DFT results

PET-OMAD-S (machine-learned potential) predicts that Y2BiAs [P4/mmm] has a mean linear expansion coefficient α at room temperature of 14.78 ×10⁻⁶ K⁻¹, a Grüneisen parameter at room temperature of 1.925, a heat capacity at room temperature under constant pressure of 99.04 J/(mol K) and a S(298.15 K) of 159.64 J/(mol K). PBEsol predicts that Nb [Im-3m] has a mean linear expansion coefficient α at room temperature of 7.143 ×10⁻⁶ K⁻¹, a Grüneisen parameter at room temperature of 1.663, a heat capacity at room temperature under constant pressure of 25.06 J/(mol K) and a S(298.15 K) of 35.55 J/(mol K). In experiments on it, the linear thermal expansion coefficient is 7.1 10⁻⁶/K (bcc, 298 K), the Grüneisen parameter is 1.59 (bcc), the heat capacity is 24.6 J/(mol K) (bcc, 298.15 K) and the standard entropy is 36.5 J/(mol K) (bcc, 298 K, marked uncertain). PBEsol gives B2 OsAl a mean linear expansion coefficient α at room temperature of 7.197 ×10⁻⁶ K⁻¹, a Grüneisen parameter at room temperature of 1.976, a heat capacity at room temperature under constant pressure of 45.82 J/(mol K) and a S(298.15 K) of 55.44 J/(mol K). PBEsol gives F1 H3 Na4 [No. 221] (remark: doubtful) a mean linear expansion coefficient α at room temperature of 34.85 ×10⁻⁶ K⁻¹, a Grüneisen parameter at room temperature of 1.355, a heat capacity at room temperature under constant pressure of 152.24 J/(mol K) and a S(298.15 K) of 166.96 J/(mol K). PBEsol gives silicon (Si) a mean linear expansion coefficient α at room temperature of 2.406 ×10⁻⁶ K⁻¹, a Grüneisen parameter at room temperature of 0.410, a heat capacity at room temperature under constant pressure of 19.99 J/(mol K) and a S(298.15 K) of 19.57 J/(mol K). As measured, it has a linear thermal expansion coefficient of 2.56 10⁻⁶/K (cubic, 300 K), a Grüneisen parameter of 0.44 (single crystal, 300 K), a heat capacity of 20 J/(mol K) (300 K) and a standard entropy of 18.8 J/(mol K) (298.15 K, evaluated compilation). PBEsol predicts that A15 V3Si [Pm-3n] has a mean linear expansion coefficient α at room temperature of 7.209 ×10⁻⁶ K⁻¹, a Grüneisen parameter at room temperature of 1.484, a heat capacity at room temperature under constant pressure of 92.96 J/(mol K) and a S(298.15 K) of 97.20 J/(mol K). When V3Si (Pm-3n) is measured, the linear thermal expansion coefficient is 8 10⁻⁶/K (A15, Cr3Si type), the heat capacity is 91.4 J/(mol K) (298.15 K) and the standard entropy is 101.46 J/(mol K) (298 K). PBEsol gives L12 AgAu3 a mean linear expansion coefficient α at room temperature of 14.63 ×10⁻⁶ K⁻¹, a Grüneisen parameter at room temperature of 2.908, a heat capacity at room temperature under constant pressure of 102.24 J/(mol K) and a S(298.15 K) of 182.72 J/(mol K). PBEsol predicts that auricupride (AuCu3) has a mean linear expansion coefficient α at room temperature of 13.63 ×10⁻⁶ K⁻¹, a Grüneisen parameter at room temperature of 2.244, a heat capacity at room temperature under constant pressure of 98.60 J/(mol K) and a S(298.15 K) of 143.08 J/(mol K). When it is measured, the linear thermal expansion coefficient is 15.9 10⁻⁶/K (Cu3Au I, ordered, 293 K), the heat capacity is 24.5 J/(mol K) for Cu0.75Au0.25 (298.15 K, isothermal calorimetry) and the standard entropy is 37.15 J/(mol K) for Cu0.75Au0.25 (S(298.15 K) - S(0) from isothermal calorimetry). PBEsol predicts that Pb [Fm-3m] has a mean linear expansion coefficient α at room temperature of 22.62 ×10⁻⁶ K⁻¹, a Grüneisen parameter at room temperature of 2.333, a heat capacity at room temperature under constant pressure of 26.35 J/(mol K) and a S(298.15 K) of 62.31 J/(mol K). Measurements on it find a linear thermal expansion coefficient of 29 10⁻⁶/K (293 K, selected literature value), a Grüneisen parameter of 2.6 (high-temperature harmonic limit, corrected to fixed volume, thermal expansion and bulk modulus), a heat capacity of 26.4 J/(mol K) (298.15 K, evaluated compilation) and a standard entropy of 64.91 J/(mol K) (A1 (fcc), 298 K). PET-OMAD-S (machine-learned potential) gives C2 Hf1 Ta1 [No. 123] a mean linear expansion coefficient α at room temperature of 5.915 ×10⁻⁶ K⁻¹, a Grüneisen parameter at room temperature of 1.774, a heat capacity at room temperature under constant pressure of 74.96 J/(mol K) and a S(298.15 K) of 81.20 J/(mol K). When C2 Hf1 Ta1 (alloy, Fm-3m) is measured, the linear thermal expansion coefficient is 7.41 10⁻⁶/K (95.7% dense, 298 to 2273 K). PBEsol predicts that Ag2 Al1 Ga1 Te4 [No. 82] has a mean linear expansion coefficient α at room temperature of 6.093 ×10⁻⁶ K⁻¹, a Grüneisen parameter at room temperature of 0.683, a heat capacity at room temperature under constant pressure of 191.68 J/(mol K) and a S(298.15 K) of 343.68 J/(mol K). LDA predicts that rock-salt tantalum carbide (TaC) [No. 225] (external pressure of 7.5 GPa) has a mean linear expansion coefficient α at room temperature of 4.568 ×10⁻⁶ K⁻¹, a Grüneisen parameter at room temperature of 1.890, a heat capacity at room temperature under constant pressure of 36.48 J/(mol K) and a S(298.15 K) of 39.82 J/(mol K). Experimentally, TaC (Fm-3m) at ambient pressure has a heat capacity of 36.8 J/(mol K) (298.15 K) and a standard entropy of 42.37 J/(mol K) (298 K). Experimentally, TaC (fcc, Fm-3m) at ambient pressure has a linear thermal expansion coefficient of 6.3 10⁻⁶/K. PBEsol gives Cu [Fm-3m] a mean linear expansion coefficient α at room temperature of 14.20 ×10⁻⁶ K⁻¹, a Grüneisen parameter at room temperature of 2.037, a heat capacity at room temperature under constant pressure of 24.24 J/(mol K) and a S(298.15 K) of 31.25 J/(mol K). Measurements on it find a linear thermal expansion coefficient of 16.5 10⁻⁶/K (298 K, CRC Handbook value), a Grüneisen parameter of 2.04 (at normal volume (V/V0 = 1)), a heat capacity of 24.5 J/(mol K) (solid) and a standard entropy of 33 J/(mol K) (298 K). PET-OMAD-S (machine-learned potential) predicts that Ba3 Cl8 Sr1 [No. 221] has a mean linear expansion coefficient α at room temperature of 22.91 ×10⁻⁶ K⁻¹, a Grüneisen parameter at room temperature of 1.709, a heat capacity at room temperature under constant pressure of 300.5 J/(mol K) and a S(298.15 K) of 497.6 J/(mol K). PET-OMAD-S (machine-learned potential) gives rock-salt scandium monoselenide (ScSe) a mean linear expansion coefficient α at room temperature of 9.771 ×10⁻⁶ K⁻¹, a Grüneisen parameter at room temperature of 1.411, a heat capacity at room temperature under constant pressure of 47.54 J/(mol K) and a S(298.15 K) of 65.24 J/(mol K). PBEsol predicts that rock-salt niobium carbide (NbC) [No. 225] (external pressure of 5 GPa) has a mean linear expansion coefficient α at room temperature of 5.096 ×10⁻⁶ K⁻¹, a Grüneisen parameter at room temperature of 1.863, a heat capacity at room temperature under constant pressure of 37.02 J/(mol K) and a S(298.15 K) of 34.14 J/(mol K). In the lab, NbC (B1, Fm-3m) at ambient pressure shows a heat capacity of 36.8 J/(mol K). In the lab, NbC (Fm-3m) at ambient pressure shows a standard entropy of 8.9 cal/(mol K) (298 K). In the lab, NbC (face-centred cubic, Fm-3m) at ambient pressure shows a linear thermal expansion coefficient of 6.5 10⁻⁶/K (293 to 1273 K). PET-OMAD-S (machine-learned potential) gives As2 B3 Sb1 [No. 44] a mean linear expansion coefficient α at room temperature of 4.116 ×10⁻⁶ K⁻¹, a Grüneisen parameter at room temperature of 0.744, a heat capacity at room temperature under constant pressure of 107.94 J/(mol K) and a S(298.15 K) of 109.50 J/(mol K). PBE gives potassium iodide (KI) [No. 225] a mean linear expansion coefficient α at room temperature of 44.46 ×10⁻⁶ K⁻¹, a Grüneisen parameter at room temperature of 1.648, a heat capacity at room temperature under constant pressure of 52.60 J/(mol K) and a S(298.15 K) of 109.18 J/(mol K). Experimentally, KI (Fm-3m) has a linear thermal expansion coefficient of 42.6 10⁻⁶/K (313 K), a Grüneisen parameter of 1.61 (3-layer polytype, from expansion and compressibility, Cv taken as 3R), a heat capacity of 52.8 J/(mol K) (300 K) and a standard entropy of 106.32 J/(mol K) (298.15 K). PET-OMAD-S (machine-learned potential) predicts that B4 N1 P3 [No. 8] has a mean linear expansion coefficient α at room temperature of 3.893 ×10⁻⁶ K⁻¹, a Grüneisen parameter at room temperature of 0.937, a heat capacity at room temperature under constant pressure of 115.04 J/(mol K) and a S(298.15 K) of 78.744 J/(mol K). PBE predicts that H2 Li1 Ni1 [No. 123] (remark: doubtful) has a mean linear expansion coefficient α at room temperature of 31.57 ×10⁻⁶ K⁻¹, a Grüneisen parameter at room temperature of 2.660, a heat capacity at room temperature under constant pressure of 63.88 J/(mol K) and a S(298.15 K) of 52.44 J/(mol K). PBEsol predicts that B1 zinc oxide (ZnO) has a mean linear expansion coefficient α at room temperature of 13.87 ×10⁻⁶ K⁻¹, a Grüneisen parameter at room temperature of 2.131, a heat capacity at room temperature under constant pressure of 44.26 J/(mol K) and a S(298.15 K) of 48.12 J/(mol K). Experiment gives ZnO (Fm-3m) a linear thermal expansion coefficient of 15.9 10⁻⁶/K (nanostructure, 298 K, X-ray powder diffraction). Experiment gives ZnO (P63mc) a Grüneisen parameter of 0.64 (298 K). Experiment gives ZnO (hexagonal, P63mc) a heat capacity of 40.2 J/(mol K) (single crystal). Experiment gives ZnO (wurtzite, P63mc) a standard entropy of 43.9 J/(mol K). PET-OMAD-S (machine-learned potential) gives c-boron phosphide (BP) (external pressure of 20 GPa) a mean linear expansion coefficient α at room temperature of 1.729 ×10⁻⁶ K⁻¹, a Grüneisen parameter at room temperature of 0.562, a heat capacity at room temperature under constant pressure of 27.58 J/(mol K) and a S(298.15 K) of 19.758 J/(mol K). When BP (F-43m) at ambient pressure is measured, the heat capacity is 31.34 J/(mol K) (300 K, handbook value). When BP (cubic, F-43m) at ambient pressure is measured, the standard entropy is 6.4 cal/(mol K) (298 K). When BP (zincblende, F-43m) at ambient pressure is measured, the linear thermal expansion coefficient is 3.65 10⁻⁶/K. PET-OMAD-S (machine-learned potential) gives Ta7W [Im-3m] a mean linear expansion coefficient α at room temperature of 8.230 ×10⁻⁶ K⁻¹, a Grüneisen parameter at room temperature of 1.985, a heat capacity at room temperature under constant pressure of 197.28 J/(mol K) and a S(298.15 K) of 340.56 J/(mol K). PBEsol predicts that MgScB4 [Pmmm] has a mean linear expansion coefficient α at room temperature of 6.620 ×10⁻⁶ K⁻¹, a Grüneisen parameter at room temperature of 1.260, a heat capacity at room temperature under constant pressure of 96.78 J/(mol K) and a S(298.15 K) of 66.66 J/(mol K).